- In1 Pd2 Sb1 [No. 187]: hybrid DFT (HSE06) calculated electronic band gap 0.00 eV
- Mo2TaW2N5 [P3m1]: HSEsol+SOC calculated electronic band gap 0.00 eV
- Mg2Si [Fm-3m], +2% biaxial strain in the (001) plane, other dimensions held: LC-ωPBE calculated electronic band gap 4.22 eV [observed: unstrained Mg2Si (antifluorite, Fm-3m): band gap = 0.77 eV (0 K, indirect)]
- C2 Ge1 Mg3 N6 [No. 12]: hybrid DFT (HSE06) calculated electronic band gap 3.52 eV
- Ag2 I4 Mo1 O14 [No. 15], geometry: r2SCAN: PBEsol-1/2 calculated electronic band gap 2.90 eV
- C16H12B2Mn2O6 [No. 14]: hybrid DFT (HSE06) calculated electronic band gap 4.36 eV
- Hf5TiRh4 [P4/mmm]: DFT (r2SCAN) calculated electronic band gap 0.00 eV
- C12H16CuN4O4 [No. 14]: hybrid DFT (HSE06) calculated electronic band gap 3.99 eV
- Cs2NaScCl6 double perovskite [Fm-3m], on the lattice of Cs2NaTbCl6: hybrid DFT (HSE06) calculated electronic band gap 5.54 eV
- AgInTe2 [I-42d], at 2 GPa: HSE12 calculated electronic band gap 1.36 eV [observed: AgInTe2 (I-42d) at ambient pressure: band gap = 1.03 eV]
- Rb2CdGeTe4 [I-42m]: hybrid DFT (HSE06) calculated electronic band gap 1.30 eV
- B1 Ge2 Os2 Tb2 [No. 12]: DFT (PBEsol) (remark: 4f levels left out) calculated electronic band gap 0.00 eV
- KNaCu2Se2 [P-3m1], -1% biaxial strain in the (0001) plane: r2SCAN+D4 calculated electronic band gap 0.54 eV
- Hf1 In1 O12 Rb4 Sb1 Zr2 [No. 156]: DFT (r2SCAN) calculated electronic band gap 3.74 eV
- Li4PbFeO6 [C2]: r2SCAN+U calculated electronic band gap 0.62 eV
- Fe1 O24 P6 Ti3 V2 [No. 146]: hybrid DFT (HSE06) calculated electronic band gap 0.99 eV